Calculated properties

- Hf3GeO8 (space group I-42m), interstitial O: HSE06 transition level ε(+/2+) measured from the VBM 0.79 eV, transition level ε(+/2+) measured down from the CBM 5.59 eV, transition level ε(0/+) measured from the VBM 0.81 eV, transition level ε(0/+) measured down from the CBM 5.57 eV, transition level ε(2-/0) measured from the VBM 2.69 eV, transition level ε(2-/0) measured down from the CBM 3.70 eV
- BaSr3Si2 (space group Pmc2_1, No. 26): r2SCAN + SOC (remark: The undoped crystal's own electrons and holes change the coefficient by 10 μV/K or more up to 10¹⁹ per cm³ at 600 K and up to 10²⁰ at 900 K, and the second set's often at heavier doping and lower temperature too. Those values, of which some even have their sign reversed, hang on the gap, and on giving electrons and holes the same relaxation time. r2SCAN usually makes a gap too narrow. HSE06 gives these bands a gap of 0.56 eV) intrinsic σ/τ along c at 300 K 0.00074 ×10¹⁸ per Ω m s, intrinsic σ/τ along c at 600 K 0.061 ×10¹⁸ per Ω m s, intrinsic σ/τ along c at 900 K 0.37 ×10¹⁸ per Ω m s
- BaCa5Te6 (space group C2/m, No. 12), Va_{Ca}, on the 4g position, fractional coordinates 0, 0.33, 0: r2SCAN+rVV10 with HSE06 band edges transition level ε(2-/-) measured from the VBM 0.50 eV, transition level ε(2-/-) measured down from the CBM 1.76 eV
- La2RhAl3 (space group R-3m, No. 166): r2SCAN bare Drude plasma energy 3.52 eV, minimum unscreened plasma energy over polarizations 3.32 eV, lowest plasmon frequency 13.32 eV, LSPR quality factor −ε′/ε″ (λ = 633 nm) 0.24, total solar absorptance of an opaque surface 37 %, luminous transmittance of a 10 nm thick film 20 %
- 1L-PtTeS/1L-Mo0.75W0.25Se2: r2SCAN+rVV10 with HSE06 band edges band offset CBM(top layer) − CBM(bottom layer) -1.358 eV
- P (elemental phosphorus) (space group R-3m, No. 166), +1.2% axial strain in the [0001] direction: r2SCAN+D3(BJ) volume 25.9 Å^3/atom; vs measured: unstrained P (Cmce): volume = 19.03 Å³/atom (293 K, diffraction)
- PuO2Cl2 (space group Pnma, No. 62): r2SCAN Pu local moment 1.61 Bohr magnetons
- Ca2NiN2 (space group C2/m, No. 12), -0.5% axial strain in the [010] direction: r2SCAN average DOS within approximately ±0.2 eV of the Fermi level 0.250 states/eV per atom
- K3Ac3SnS8 (space group R-3m): r2SCAN+rVV10 principal component of the electric field gradient at the potassium site -1.57 ×10²¹ V/m², η of the EFG at K 0.38, size of the K NMR quadrupolar coupling CQ 2.28 MHz, highest K NQR frequency 1.17 MHz, principal component of the electric field gradient at the actinium site 27.0 ×10²¹ V/m², η of the EFG at Ac 0.35
- MgMnCu4Ga2 (space group P4/mmm, No. 123): r2SCAN real part of the dielectric function at 633 nm -2.6, imaginary part of the dielectric function at 633 nm 16
- Hf3Zr3FeBi2 (space group P-62m, No. 189): PET-OMat-S (machine-learned potential) elastic modulus C44 64.60 GPa, isotropic Poisson ratio (VRH) 0.287
- Ti4Ni3 (space group R-3, No. 148), W_{Ti} (site 1 of 3), 1-in-16 replacement: PBEsol substitutional energy -0.35 eV
- NaMgP (space group P4/nmm): r2SCAN + SOC r2SCAN band gap with spin-orbit coupling 2.34 eV
- Nb(110) on top of HfO2(001) (baddeleyite structure): r2SCAN+rVV10 interfacial distance 1.47 angstrom
- Ba2Ag3In2 (space group Cmcm, No. 63): r2SCAN (remark: metallic, and in good metals electrons carry most of the heat) electronic thermal conductivity from the Wiedemann–Franz law at 300 K 14 W/m-K, B/G ratio 2.46, longitudinal speed of sound 3.03 km s⁻¹, shear wave velocity 1.55 km s⁻¹, Debye-averaged speed of sound 1.74 km s⁻¹, TD 169 K, glass limit of κ_lat 0.36 W/m-K
- SrNiP2O7 (space group P2_1/c, No. 14), at T = 600 K: r2SCAN+U median heat-carrier MFP 13 nm, median group velocity vg of the heat carriers 2.9 km s⁻¹, median τph (heat carriers) 3.3 ps
- PrCuPb (space group P6_3/mmc, No. 194): HSE06 (remark: 4f levels left out) theoretical band gap 0.00 eV
- NASICON-type AgSn2(PO4)3, negative charge carriers (e⁻): HSE06 + SOC thermoelectric power at 900 K and a carrier density of 1e+18 cm⁻³ -523 μV/K, thermoelectric power at 900 K and a carrier density of 1e+19 cm⁻³ -327 μV/K, thermoelectric power at 900 K and a carrier density of 1e+20 cm⁻³ -147 μV/K
- CsHoSiS4 (space group P212121), at 300 K: r2SCAN+rVV10 κ_lat (a axis) 1.0 W/m-K, lattice thermal conductivity along [010] 1.6 W/m-K, lattice thermal conductivity along [001] 0.50 W/m-K
- BaYAgTe2Se (space group Cmcm, No. 63): r2SCAN+rVV10 mean vibrational wavenumber of the Ag sublattice 85 cm-1, mean vibrational wavenumber of the Ba sublattice 80 cm-1, mean vibrational wavenumber of the Y sublattice 124 cm-1, mean vibrational wavenumber of the Te sublattice 100 cm-1, mean vibrational wavenumber of the Se sublattice 135 cm-1
- cubic antiperovskite Ni3ZnN: PBEsol with the coupling to phonons linear specific heat coefficient 12.04 mJ/(mol K²)
- Ru(0001) on top of VC(001) (rock salt type): r2SCAN+rVV10 reversible work per unit area to separate the interface into two free surfaces 3.58 J m⁻², adhesion work (no more than twice the surface energy of the metal) 3.58 J m⁻², contact angle θ 84 °, interfacial distance 1.68 angstrom
- V3TaN (space group Pm-3m): PBEsol volume 12.4 Å^3/atom
- Lu2Mo3O12 (lutetium molybdate) (space group C2/c, No. 15): r2SCAN Fröhlich polaron constant α of conduction electrons 4.80, conduction-band polaron binding energy 300 meV, mean LO phonon frequency ωLO 58 meV
- K8TiAs4 (space group Fd-3m, No. 227): r2SCAN+rVV10 theoretical band gap 0.78 eV
- Ba8Sb3AsI4 (space group R-3m): r2SCAN+rVV10 average Bader volume of Ba 31.3 Å^3, average Bader volume of Sb 58.9 Å^3, average Bader volume of As 50.8 Å^3, average Bader volume of I 57.6 Å^3
- C14H11Br2N (space group P2_1, No. 4): r2SCAN+rVV10 E_above_hull 201 meV atom⁻¹, cohesive energy 5.06 eV/atom, ρ 1.98 g cm⁻³
- columbite-type magnesium metaniobate, negative charge carriers (e⁻): HSE06 + SOC (remark: The electrons are so heavy that they may hop rather than move in bands, which the calculation assumes) maximum power factor per unit relaxation time (PF/τ) at 300 K 11 ×10¹⁰ W/(m K² s), maximum power factor per unit relaxation time (PF/τ) at 900 K 11 ×10¹⁰ W/(m K² s)
- NaPdO(AsO4) (space group C2/c, No. 15): r2SCAN shortest As–O bond length 1.70 angstrom, shortest Pd–O bond length 1.95 angstrom, shortest Na–O bond length 2.21 angstrom
- NiAs-type RhBi (space group P63/mmc), neutral Bi vacancy, Bi-rich: r2SCAN ΔEf without atomic relaxation 2.74 eV
- Sr2Pd4In3Bi (space group P-4m2): r2SCAN real part of the dielectric function at 633 nm -13, imaginary part of the dielectric function at 633 nm 8.6
- ScRhIrSi2 (space group I-4m2, No. 119): r2SCAN principal component of the electric field gradient at the scandium site -1.41 ×10²¹ V/m², η of the EFG at Sc 0.00, size of the Sc NMR quadrupolar coupling CQ 7.48 MHz, highest Sc NQR frequency 1.60 MHz, η of the EFG at Rh 0.00